| formula | symmetry | functional | average volume per atom [Å3/atom] | experimental value |
|---|---|---|---|---|
| Ba2H2BrCl3 | Pm | N12 | 25.5 | - |
| HgTiTe₂ | No. 194 | r²SCAN | 33.2 | - |
| Cs₂BaBr₄ | No. 122 | r²SCAN | 39.8 | - |
| Cd₃SnS₄ | No. 123 | GGA-PBEsol | 20.7 | - |
| SrB₄S₇ | No. 31 | r²SCAN | 16.2 | - |
| Sc₃InY₂N₆ | No. 156 | r2SCAN+SOC | 12.7 | - |
| yttrium orthophosphate | No. 180 | MACE-MPA-0 (machine-learned potential) | 20.7 | YPO4 (I41/amd): volume = 11.94 Å³/atom (diffraction) |
| ScRhPtSn | No. 119 | rev-vdW-DF2 | 17.3 | - |
| Mg2YAu2 | I4/mmm | MACE-MPA-0 (machine-learned potential) | 21.7 | - |
| YMg₆Zn₂ | No. 123 | r²SCAN | 21.6 | - |
| VFeGaC | No. 186 | MACE-MPA-0 (machine-learned potential) | 11.3 | - |
| Tl₂Pb₂O₃ | No. 199 | r²SCAN | 28.3 | - |